tetragonal Fe4Ir in I4/m was studied in DFT-r2SCAN, where its G equals 88 GPa and its Young modulus equals 230 GPa.

Within DFT-r2SCAN, Fe5Rh2Pt in I4/mmm is found to have a G of 76.2 GPa, a Young modulus of 203 GPa, a Poisson ratio of 0.33, a density ρ of 10.7 g/cm3, a bulk modulus B of 202 GPa and a universal elastic anisotropy (AU) of 1.1.

triclinic AuSc3O6 in P-1 was studied in DFT-r2SCAN, where its G equals 80.5 GPa, its Young modulus equals 210 GPa, its Poisson ratio equals 0.31, its density ρ equals 6.20 g/cm3, its bulk modulus B equals 174 GPa and its universal elastic anisotropy (AU) equals 0.76.

tetragonal Ba2Ag4Zn3Sn in P-4m2 was studied in DFT-r2SCAN, where its G equals 14.5 GPa, its Young modulus equals 39.9 GPa, its Poisson ratio equals 0.37, its density ρ equals 7.03 g/cm3, its bulk modulus B equals 52.5 GPa and its universal elastic anisotropy (AU) equals 1.7.

triclinic WMoO4 in P-1 was studied in DFT-r2SCAN, where its G equals 127 GPa and its Young modulus equals 327 GPa.

Ni4ZnB4 in Immm was studied in DFT-r2SCAN, where its G equals 101 GPa and its Young modulus equals 264 GPa.

Within r2SCAN+rVV10, trigonal BaAg2S2 in P-3m1 is found to have a G of 19 GPa and a Young modulus of 52 GPa.

rhombohedral Ba2AgO2F in R-3m was studied in DFT-r2SCAN, where its G equals 13.0 GPa, its Young modulus equals 36.0 GPa, its Poisson ratio equals 0.38, its density ρ equals 5.32 g/cm3, its bulk modulus B equals 48.0 GPa and its universal elastic anisotropy (AU) equals 0.24.

Within DFT-r2SCAN, B2 DyMg is found to have a G of 21.7 GPa, a Young modulus of 55.6 GPa, a Poisson ratio of 0.28, a density ρ of 5.70 g/cm3, a bulk modulus B of 42.3 GPa and a universal elastic anisotropy (AU) of 3.9.

rhombohedral Ba2Au3 in R-3m was studied in DFT-r2SCAN, where its G equals 15.2 GPa, its Young modulus equals 40.3 GPa, its Poisson ratio equals 0.33, its density ρ equals 8.96 g/cm3, its bulk modulus B equals 36.2 GPa and its universal elastic anisotropy (AU) equals 0.88.

Within DFT-r2SCAN, Y2PdGa in P21/m is found to have a G of 24.5 GPa, a Young modulus of 66.1 GPa, a Poisson ratio of 0.35, a density ρ of 6.37 g/cm3, a bulk modulus B of 71.1 GPa and a universal elastic anisotropy (AU) of 2.6.

Within DFT-r2SCAN, monoclinic Y3Pt4Zn2 in C2/m is found to have a G of 26.6 GPa, a Young modulus of 74.0 GPa, a Poisson ratio of 0.39, a density ρ of 10.9 g/cm3, a bulk modulus B of 107 GPa and a universal elastic anisotropy (AU) of 1.6.

In experiments on Sm2Sn2O7 (Fd-3m), the bulk modulus is 194 GPa (polycrystal, ultrasonic resonance). cubic Sm2Sn2O7 in Fd-3m was studied in DFT-r2SCAN, where its G equals 98.7 GPa, its Young modulus equals 251 GPa, its Poisson ratio equals 0.27, its density ρ equals 7.41 g/cm3, its bulk modulus B equals 185 GPa and its universal elastic anisotropy (AU) equals 0.00.

Within DFT-r2SCAN, Dy4Ni3Ge in Pmm2 is found to have a G of 24 GPa and a Young modulus of 66 GPa.

Within DFT-r2SCAN, tetragonal Mg2Ga5 in I4/mmm is found to have a G of 35.2 GPa, a Young modulus of 89.1 GPa, a Poisson ratio of 0.27, a density ρ of 5.09 g/cm3, a bulk modulus B of 63.4 GPa and a universal elastic anisotropy (AU) of 0.56.

MnIrSi in Pnma was studied in DFT-r2SCAN, where its G equals 92.0 GPa, its Young modulus equals 236 GPa, its Poisson ratio equals 0.28, its density ρ equals 10.7 g/cm3, its bulk modulus B equals 176 GPa and its universal elastic anisotropy (AU) equals 0.14.

Within DFT-r2SCAN, rhombohedral BiGaO3 in R3c is found to have a G of 39.2 GPa, a Young modulus of 106 GPa, a Poisson ratio of 0.35, a density ρ of 8.95 g/cm3, a bulk modulus B of 113 GPa and a universal elastic anisotropy (AU) of 9.2.

rhombohedral NiO2 in R-3m was studied in r2SCAN+U+rVV10, where its G equals 52.6 GPa, its Young modulus equals 131 GPa, its Poisson ratio equals 0.25, its density ρ equals 5.17 g/cm3, its bulk modulus B equals 48.3 GPa and its universal elastic anisotropy (AU) equals 14.

orthorhombic Ru2ZnB in Cmcm was studied in DFT-r2SCAN, where its G equals 115 GPa, its Young modulus equals 297 GPa, its Poisson ratio equals 0.29, its density ρ equals 9.83 g/cm3, its bulk modulus B equals 238 GPa and its universal elastic anisotropy (AU) equals 0.26.

Within r2SCAN+rVV10, tetragonal Sr4NTe2 in I4/mmm is found to have a G of 17.4 GPa, a Young modulus of 45.5 GPa, a Poisson ratio of 0.30, a density ρ of 4.77 g/cm3, a bulk modulus B of 38.1 GPa and a universal elastic anisotropy (AU) of 1.3.

monoclinic Cs7SbTe2 in P21/m was studied in r2SCAN+rVV10, where its G equals 5 GPa and its Young modulus equals 13 GPa.

tetragonal Ti3TaFe2 in P4/mmm was studied in DFT-r2SCAN, where its G equals 70.9 GPa, its Young modulus equals 177 GPa, its Poisson ratio equals 0.25, its density ρ equals 8.31 g/cm3, its bulk modulus B equals 117 GPa and its universal elastic anisotropy (AU) equals 0.37.

rhombohedral AgBi(SO4)2 in R-3 was studied in DFT-r2SCAN, where its G equals 17.5 GPa, its Young modulus equals 46.5 GPa, its Poisson ratio equals 0.33, its density ρ equals 5.42 g/cm3, its bulk modulus B equals 42.9 GPa and its universal elastic anisotropy (AU) equals 1.3.

trigonal Ba8Nb7O24 in P-3m1 was studied in DFT-r2SCAN, where its G equals 74 GPa and its Young modulus equals 189 GPa.

Within DFT-r2SCAN, orthorhombic MnAlSi in Pnma is found to have a G of 155 GPa, a Young modulus of 365 GPa, a Poisson ratio of 0.18, a density ρ of 5.14 g/cm3, a bulk modulus B of 191 GPa and a universal elastic anisotropy (AU) of 0.50.

Within DFT-r2SCAN, cubic ScMgPdAg in F-43m is found to have a G of 31.8 GPa, a Young modulus of 85.9 GPa, a Poisson ratio of 0.35, a density ρ of 6.60 g/cm3, a bulk modulus B of 95.7 GPa and a universal elastic anisotropy (AU) of 0.41.

In experiments on Zn3(PO4)2 (monoclinic), the density is 4 g/cm³ (288 K). Within DFT-r2SCAN, monoclinic Zn3(PO4)2 in P21/c is found to have a G of 38.9 GPa, a Young modulus of 102 GPa, a Poisson ratio of 0.31, a density ρ of 4.42 g/cm3, a bulk modulus B of 85.1 GPa and a universal elastic anisotropy (AU) of 0.74.

tetragonal YPt9Al2 in P4/mmm was studied in DFT-r2SCAN, where its G equals 80.8 GPa, its Young modulus equals 216 GPa, its Poisson ratio equals 0.34, its density ρ equals 16.9 g/cm3, its bulk modulus B equals 222 GPa and its universal elastic anisotropy (AU) equals 0.31.

Within DFT-r2SCAN, tetragonal YBi2Cu2O4Se2 in I4/mmm is found to have a G of 39.8 GPa, a Young modulus of 101 GPa, a Poisson ratio of 0.27, a density ρ of 7.65 g/cm3, a bulk modulus B of 66.7 GPa and a universal elastic anisotropy (AU) of 0.83.

hexagonal YNi3Cu2 in P6/mmm was studied in DFT-r2SCAN, where its G equals 67.5 GPa, its Young modulus equals 176 GPa, its Poisson ratio equals 0.31, its density ρ equals 7.95 g/cm3, its bulk modulus B equals 151 GPa and its universal elastic anisotropy (AU) equals 0.08.

Within DFT-r2SCAN, cubic Na8HfP4 in Fd-3m is found to have a G of 15.2 GPa, a Young modulus of 39.0 GPa, a Poisson ratio of 0.28, a density ρ of 2.58 g/cm3, a bulk modulus B of 29.3 GPa and a universal elastic anisotropy (AU) of 0.25.

Within DFT-r2SCAN, orthorhombic Cu3Ag in Pmmm is found to have a G of 38.7 GPa, a Young modulus of 106 GPa, a Poisson ratio of 0.37, a density ρ of 9.56 g/cm3, a bulk modulus B of 141 GPa and a universal elastic anisotropy (AU) of 5.2.